Computed values

At the DFT (PBE) level, Lu₂PuB₂ (#187) shows a net moment of 0.00 μB/atom.

At the rev-vdW-DF2 level, CdCl2-type cadmium dibromide (under biaxial strain of +1.2% in the (0001) plane) (remark: without LO-TO splitting) shows a top optical phonon of 154 cm-1.

Experiment gives Zr0.5Ti0.5O2 (alloy, Pbcn) a band gap of 3.65 eV (diffuse reflectance at room temperature). At the DFT (PBEsol) level, ordered Zr₀.₅Ti₀.₅O₂ (#12) shows a calculated smallest direct gap of 2.990 eV.

According to r2SCAN meta-GGA, Ca₃Pd₂ (#148) has a net moment of 0.00 μB/atom.

According to r2SCAN meta-GGA, elpasolite Rb2NaYF6 (Fm-3m) has a centre of the filled Rb p states of -6.92 eV.

As measured, unstrained Ca (Fm-3m) has a volume of 43.63 Å³/atom (299 K, diffraction). At the PET-OMAD-S (machine-learned potential) level, α-calcium metal (under biaxial strain of -3% in the (001) plane) shows a volume of 39.5 Å³/atom.

At the a learned potential, quasi-harmonic to first order, on a structure that the potential relaxed and DFT didn't level, Y2Cd14Zn3 (R-3m) shows a mean linear thermal expansion at 300 K by a learned potential of 20.6 10⁻⁶/K, a mean Grüneisen parameter at 300 K by a learned potential of 2.24, a thermal pressure coefficient at 300 K by a learned potential of 4.41 MPa/K, a thermal expansion along a at 300 K by a learned potential of 22.6 10⁻⁶/K, a thermal expansion along b at 300 K by a learned potential of 22.6 10⁻⁶/K and a thermal expansion along c at 300 K by a learned potential of 16.7 10⁻⁶/K.

According to r2SCAN meta-GGA, YbYSc₂O₆ (#11) has a net moment of 0.10 μB/atom.

According to r²SCAN+rVV10, Lu₂NiSn₆ (#65) has a width of the hyperbolic range of photon energy of 0.00 eV, a chroma C* of 4, a lightness L* of 83, a redness a* of -1, a yellowness b* of 4 and a least plasma energy over polarisations of 3.57 eV.

According to HSE06 hybrid DFT, NaZnP (P4/nmm) has an energy of formation of -0.49 eV/atom.

At the PET-OMat-S (machine-learned potential) level, AuZnAs (#216) shows an energy of formation of 0.05 eV/atom.

According to r²SCAN, with polar phonons by Feynman's polaron, LuBi₂O₄Cl (#123) has a mass of the electrons' large polaron of 0.365 mₑ.

According to r2SCAN meta-GGA, IrAsP (#14) (gap: HSE06, wavelength: 589, thickness: 500) has a calculated Kane energy of the transition across the least direct gap of 0.39 eV.

At the DFT (PBE) level, lutetium carbodiimide (#155) shows a density of 4.56 g/cm³, an energy above competing phases of 43 meV/atom and a cohesive energy of 6.51 eV/atom.

At the HSE06 hybrid DFT level, Tl2HfF6 (P-62m) shows an energy of formation of -2.97 eV/atom.

According to HSE06 hybrid DFT, CaAlZrF₉ (#1) has a volume of 16.0 Å³/atom.

At the r²SCAN+rVV10 level, K₄Ru₃Cl₁₂ (#166) shows a volume of 24.2 Å³/atom.

According to MS2, antifluorite Rb2S (Fm-3m) (+0.8% biaxial strain in the (001) plane) has a calculated smallest direct gap of 2.736 eV.

According to r2SCAN meta-GGA, Sr₂PdTiO₆ (#148) has a density of 5.63 g/cm³, an energy above competing phases of 8 meV/atom and a cohesive energy of 5.47 eV/atom.

According to r2SCAN meta-GGA, YAsOSe₂ (#13) has an electronic permittivity by r2SCAN of 8.05.

According to r²SCAN+rVV10, Li₂UF₈ (#87) has a net moment of 0.00 μB/atom.

At the DFT (PBEsol) level, HfTaGaC (#160) shows an energy of formation of -0.66 eV/atom.

According to r²SCAN+rVV10, Mn₂Ni₃Ge (#194) has a largest atomic moment of 3.96 μB, a magnetisation of 0.00 T, a size of the spin polarisation at Fermi level of 0.0 % and a lead of parallel spins over the best other order of -21 meV per magnetic atom.

According to r²SCAN+rVV10, PdRuF₇ (#2) has a calculated least direct gap of 0.33 eV.